Within r2SCAN, Na2(BH4)Cl (No. 115) is found to have a formation energy of -0.80 eV per atom. ScZrNi (No. 69) was studied in r2SCAN, where its magnetic moment equals 0.00 μB per atom. ordered In0.25Al0.75P (No. 215) (cell parameters taken from InAl3As4) was studied in PBEsol, where its theoretical smallest direct gap equals 1.600 eV. IrTe2Cl (P21/m) was studied in r2SCAN+rVV10, where its volume equals 26.5 Å³ per atom. In(NO3)2F (No. 2) was studied in r2SCAN+rVV10, where its magnetic moment equals 0.00 μB per atom. A free-standing 2D crystal of ZrS2 (zirconium disulfide) (bilayer, one layer rotated by 180°, S over deeper-lying S) was studied in HSE06, where its theoretical smallest direct gap equals 2.530 eV. Within r2SCAN, the S_Te defect in NiTeSe (No. 156) (1 of 9 replaced) (remark: doubtful: it includes the strain energy of another functional's geometry) is found to have a substitution energy of -0.12 eV. K2MoCl6 (potassium hexachloromolybdate(IV)) (No. 139) was studied in LDA, where its depth of absorption at 30.4 nm by TDDFT equals 60.9 nm, its depth of absorption at 58.4 nm by TDDFT equals 9.6 nm, its reflectance at 30.4 nm by TDDFT equals 0.34 %, its reflectance at 58.4 nm by TDDFT equals 7.8 % and its depth of absorption at 30.4 nm over that at 58.4 nm equals 6.4. La2Pt2InPbGe2 (No. 71) was studied in r2SCAN, where its volume equals 23.4 Å³ per atom. Within GFN1-xTB (tight binding), zinc-blende AlAs (F-43m) is found to have a volume of 21.7 Å³ per atom. As measured, it has a volume of 22.67 Å³/atom (diffraction). Al2GaN3 (No. 71) was studied in PBEsol, where its density equals 5.290 g/cm³, its mean distance to the nearest neighbour equals 2.030 Å, its lattice constant a equals 2.905 Å, its lattice constant b equals 4.107 Å, its lattice constant c equals 8.719 Å and its mean distance from the Al site to its 6 nearest neighbours equals 2.043 Å. Within HSE06, of the electrons alone, at long wavelengths, paratellurite (tellurium dioxide) is found to have a birefringence of 0.119 and a refractive index of 2.132. As measured, it has a size of the birefringence of 0.16 (paratellurite, single crystal, at 589 nm) and a refractive index of 2.26 (at 633 nm). Rb2PtP2 (No. 63) (element: Rb) was studied in r2SCAN+rVV10, where its lowest frequency by r2SCAN with dispersion forces among the optical phonons at the zone's centre and the waves that double the cell equals 29 cm⁻¹. LiCoSb (No. 216) (spin-paired calculation) was studied in r2SCAN, where its density equals 6.26 g/cm³, its cohesive energy equals 2.99 eV/atom and its states at Fermi level equals 0.86 per eV per atom. Within PET-MAD corrected by r2SCAN, GaPO4 (gallium phosphate) (No. 5) (temperature: 1200) is found to have a mean linear thermal expansion from 300 K to 1200 K in dynamics under a potential corrected by DFT of 6.2 10⁻⁶/K and a size of the mean linear thermal expansion from 300 to 1200 K of 6.2 10⁻⁶/K. Within r2SCAN, NaBaBO3 (C2/m) is found to have a density of 4.50 g/cm³ and a cohesive energy of 5.71 eV/atom.